DFT results

r2SCAN+rVV10 run on rhombohedral Sn3Te4 [R-3m, No. 166] finished: nearest-neighbour Sn–Te distance = 2.96 Å
r2SCANh run on Sc2MoO6 [P321] finished: ion-clamped dielectric constant = 4.99, frequency of the lowest Γ-point optical mode = 34 cm⁻¹, highest zone-centre vibrational frequency including the LO shift = 836 cm⁻¹
GGA-PBEsol run on trigonal CaF6NaSc [P3, No. 143] finished: unit-cell edge length a = 5.853 Å, unit-cell edge length c = 3.376 Å, density ρ = 3.680 g/cm³, average distance from each atom to its closest neighbor = 2.205 Å
GGA-PBEsol run on orthorhombic Al3InNSb3 [Pmm2, No. 25] finished: cell volume per atom = 24 A^3/atom
r²SCAN run on M-O4TaY [C2/c, No. 15] finished: modulus of elasticity in shear = 78 GPa, modulus of elasticity in tension = 202 GPa [lab value: O4TaY (P2/c): Young's modulus = 182 GPa (film, nanoindentation)]
r2SCAN+rVV10 run on Fm-3m Pt(111) on P63/mcm Ti5Si3(0001) finished: W_sep = 5.68 J/m^2, shortest film–substrate distance = 2.42 Å, interfacial contact potential = 2.57 eV
r²SCAN run on tetragonal KNaO [P4/nmm, No. 129] finished: energy above hull (E_hull) = 2 meV per atom, atomisation energy per atom = 2.85 eV/atom, density ρ = 2.67 g/cm³
HSE run on monoclinic LiSbSrTe3 [P21/m, No. 11] finished: formation energy per atom = -0.9 eV/atom